First-principles data

* Bi2MgHfO6 [R3]: r2SCAN ΔH<sub>f</sub> -2.34 eV atom⁻¹
* α-Mg<sub>3</sub>Sb<sub>2</sub>: BLYP ΔH<sub>f</sub> -0.46 eV atom⁻¹; vs experiment: formation enthalpy = -240 kJ/mol, or -0.49 eV/atom (298 K, thermochemical tables)
* La<sub>6</sub>RhO<sub>12</sub> [R-3]: r2SCAN average Bader charge of La 2.13 e, average Bader charge of Rh 1.99 e, average Bader charge of O -1.23 e
* Dy<sub>2</sub>Pd<sub>2</sub>Cd [P4/mbm]: r2SCAN ΔH<sub>f</sub> -0.85 eV atom⁻¹
* LiUBr<sub>4</sub> [C2/m]: r2SCAN+rVV10 shortest Li–Br bond length 2.80 Å, shortest U–Br bond length 2.85 Å
* V2RhPt9 [P4/mmm]: r2SCAN + spin-orbit coupling local orbital moment on V for spin quantisation along the c axis 0.037 Bohr magnetons, m<sub>orb</sub>(V) for M ∥ a 0.041 Bohr magnetons
* platinum silicide (101) on a rhombohedral indium monoselenide (0001) substrate: r2SCAN+rVV10 with HSE06 band edges (remark: this method failed a lab check: a barrier's change between two metals on one substrate) E<sub>c</sub> − E<sub>F</sub> at the interface 0.149 eV, E<sub>F</sub> − E<sub>v</sub> at the interface 0.975 eV
* (111)-oriented Ca<sub>3</sub>ZnO<sub>4</sub> surface [P4/mmm], terminated by CaO over CaO and ZnO, from the bulk band edges: HSE06 valence band maximum below the vacuum level 4.77 eV
* BaEr<sub>2</sub>NiO<sub>5</sub> [Immm]: r2SCAN+U mean Ba on-site force constant 91 N/m, mean Er on-site force constant 249 N/m, mean Ni on-site force constant 266 N/m, mean O on-site force constant 162 N/m
* NiPdCuAl [F-43m]: r2SCAN imaginary part of the interband dielectric function at 3 eV 7.9, imaginary part of the interband dielectric function at 5 eV 5.4
* Ti<sub>4</sub>RuAlN<sub>2</sub> [P-6m2]: r2SCAN+D3(BJ)-ATM density of states within about 0.2 eV of the Fermi energy 0.550 states/eV per atom
* NaCaVO<sub>4</sub> [Cmcm]: r2SCAN shifted to the HSE06 gap n (E ∥ a, λ = 589 nm) 1.84, RI at 589 nm (along b) 1.91, index of refraction along c at a wavelength of 589 nm 1.90